Laboratory data

Task: give the experimental result for Tl2NaMoF6 (Fm-3m, 40 atoms per cell, powder, X-ray diffraction).
Answer: cell volume V 645 Å³

Task: give the experimental result for CaMnSi (P4/nmm, 6 atoms per cell, diffraction).
Answer: cell volume V 124.9 Å³

Task: give the experimental result for Tb2FeSi2 (C2/m, 20 atoms per cell, diffraction).
Answer: cell volume V 384.8 Å³

Task: give the experimental result for CeSbTe (Pnma, 12 atoms per cell, diffraction).
Answer: cell volume V 361.8 Å³

Task: give the experimental result for YbAu4 (I4/m, 10 atoms per cell, diffraction).
Answer: cell volume V 181.3 Å³

Task: give the experimental result for NdCuSi (P63/mmc, 6 atoms per cell, polycrystal, 295 K, powder X-ray diffraction).
Answer: cell volume V 120.2 Å³

Task: give the experimental result for FeCo2Si (Fm-3m, Z = 4).
Answer: cell volume V 179 Å³

Task: give the experimental result for Cu2H5C6N5 (P21/c, 72 atoms per cell, 100 K, diffraction).
Answer: cell volume V 841.2 Å³